compound	space group	theory	result	expt.
Nb3 Os1	P4/mmm	MACE-MPA-0 (machine-learned potential)	volume 16.9 Å³ per atom	Nb3 Os1 (Pm-3n): volume 16.93 Å³/atom (diffraction)
Ag1 S3 Sc1 Sr1	Cmcm	r2SCAN	hole mass (harmonic mean over directions) 0.607 m_e	-